First-principles data

We ran r2SCAN on monoclinic CuF6Ir [C2/c] and found that its cohesive energy is 3.76 eV atom⁻¹, its ρ is 6.36 g/cm^3, its DFT+SOC formation energy is -1.749 eV atom⁻¹ and its cohesive energy with SOC is 3.69 eV atom⁻¹.
When the rhombohedral lanthanum aluminate (10-14)/antimony trisulfide (100) heterointerface is calculated with r2SCAN+rVV10 with HSE06 band edges, the Ev(LaAlO3) - Ev(Sb2S3) is -1.95 eV and the Ec(LaAlO3) - Ec(Sb2S3) is 1.51 eV.
When orthorhombic Li2O3Rb [Imm2] is calculated with PBEsol, the enthalpy of formation is -1.2 eV atom⁻¹.
When Cu2ZnSiTe2Se2 [C2] is calculated with HSE06, the enthalpy of formation is -0.4 eV atom⁻¹.
We ran r2SCAN on hexagonal DyInMg [P-62m] and found that its density of electronic states at εF is 0.13 per eV per atom.
When NbPt4 [I4/m] is calculated with HISS, the lowest optical-branch frequency at the BZ center (negative for an imaginary mode) is 93.80 cm⁻¹.
We ran r2SCAN on tetragonal Mg2PtSiSr [I4mm] (remark: metallic, and in good metals electrons carry most of the heat) and found that its electronic part of the thermal conductivity at 300 K derived from the electrical resistivity via the W–F law is 55 W/mK, its K/μ is 2.04, its vl is 4.45 km/s, its transverse sound velocity is 2.43 km/s, its Debye velocity is 2.71 km/s, its ΘD is 287 K and its theoretical minimum κL is 0.66 W/mK.
When monoclinic Ca3HfO9Si2 [P21/c] is calculated with r2SCAN, the electron DOS effective mass is 0.65 mₑ, the CB effective density of states at 300 K is 1.3e+19 per cm³, the energy separation to the next conduction band is 0.36 eV, the mh* is 5.5 mₑ, the mdh* is 6.7 mₑ and the effective density of states at the valence band edge at 300 K is 4.4e+20 per cm³.
We ran Boltzmann equation in r2SCAN on SrBiO3 [R3] and found that its proportion of κL due to wave-like phonon tunnelling at 300 K (Boltzmann equation, r2SCAN) is 18.51 %, its max-to-min anisotropy ratio of the phonon thermal conductivity at 300 K from r²SCAN BTE calculations is 1.21, its κ_lat along the lowest-conductivity axis (T = 300 K, BTE, r²SCAN) is 2.06 W/mK, its mean relative spectral width of the phonon modes at 300 K from Boltzmann transport theory at the r²SCAN level is 4.95 % and its mean κ_lat at T = 300 K obtained by solving the phonon Boltzmann equation with r2SCAN force constants is 2.35 W/mK.
When orthorhombic scandium monoxide [Pmmn] is calculated with r2SCAN, the enthalpy of formation is -3.1 eV atom⁻¹.
We ran r2SCAN+rVV10 with HSE06 band edges on the V_Cu defect in monoclinic Cu2HgSeSiTe3 [Cm] and found that its E(0/-) - E_VBM is 0.02 eV and its E_CBM - E(0/-) is 0.68 eV.
We ran r2SCAN+U on SnV2(P2O7)2 [P1] and found that its average Bader volume per Sn atom is 22.1 Å³, its average Bader volume per V atom is 7.9 Å³, its average Bader volume per P atom is 2.8 Å³ and its average Bader volume per O atom is 15.2 Å³.
When Ca2InTaO6 [C2/m] is calculated with r2SCAN, the E_above_hull is 30 meV atom⁻¹, the cohesive energy is 6.11 eV atom⁻¹, the ρ is 6.19 g/cm^3 and the DFT+SOC formation energy is -2.950 eV atom⁻¹.
We ran LDA on tetragonal AsCa2KRbSb [P4mm] and found that its lowest optical-branch frequency at the BZ center (negative for an imaginary mode) is 42.59 cm⁻¹.
When tetragonal Br2I4Rb2Tc [I4/mmm] is calculated with r2SCAN+rVV10, the average Rb Bader charge is 0.85 e, the average Tc Bader charge is 1.17 e, the average I Bader charge is -0.45 e and the average Br Bader charge is -0.54 e.
When Mo(110) on Li-ended LiAlO2(101) (γ-LiAlO2 structure) is calculated with r2SCAN+rVV10 (remark: this method failed a lab check: a work of adhesion's change between two substrates), the interfacial work of separation is 1.10 J/m², the Wad (capped at 2γ_metal) is 1.10 J/m² and the equilibrium contact angle is 132 °.
When B3 magnesium selenide is calculated with r2SCAN+rVV10, the rms vibrational amplitude of magnesium along a single axis at T = 0 K is 0.061 Å and the rms vibrational amplitude of selenium along a single axis at T = 0 K is 0.046 Å.
When KLiTiTe3 [P21/m] is calculated with r2SCAN+rVV10, the Vzz(K) is -0.61 ×10²¹ V/m², the (Vxx − Vyy)/Vzz at the K site is 0.10, the abs(CQ) for K is 0.890 MHz, the highest nuclear quadrupole resonance frequency of potassium is 0.446 MHz, the Vzz(Li) is -0.03 ×10²¹ V/m² and the (Vxx − Vyy)/Vzz at the Li site is 0.01.
When tetragonal Ga2GeNi5 [I4/mmm] is calculated with r2SCAN, the nearest-neighbour Ni–Ga distance is 2.46 Å, the nearest-neighbour Ni–Ge distance is 2.51 Å and the nearest-neighbour spacing d(Ni–Ni) is 2.51 Å.
We ran r2SCAN with HSE06's shift on non-crystalline Ge-Se-As (35 at.% Se and 29 at.% As, balance Ge) (remark: a learned potential made the glass) and found that its index of refraction (n) for 1550 nm light is 3.749.
When cubic PtSbTm [F-43m] is calculated with r2SCAN, the mean vibrational frequency is 118 cm⁻¹, the ΘD from the first moment of the phonon DOS is 227 K, the width of the largest phonon bandgap is 0 cm⁻¹, the vibrational energy at 0 K is 22.0 meV atom⁻¹ and the constant-volume specific heat capacity at 298 K is 0.150 kJ/(kg K).
We ran SevenNet-0 (machine-learned potential) on the Sn_Ga defect in trigonal GaHSiSr [P3m1] (on 1 of 9 sublattice sites) and found that its substitution energy E_sub is 0.6 eV.
When monoclinic tungsten diphosphide [C2/m] (biaxially strained by +1.5% in the (100) plane) is calculated with PBEsol (remark: without LO-TO splitting), the top zone-centre optical mode is 485 cm⁻¹. In experiments on unstrained WP2 (C2/m), the highest zone-centre phonon is 508 cm⁻¹ (single crystal, Raman scattering).
We ran HSEsol on 3R-indium monoselenide and found that its computed E_gap is 1.0 eV. When it is measured, the band gap is 1.26 eV (300 K, Photoluminescence).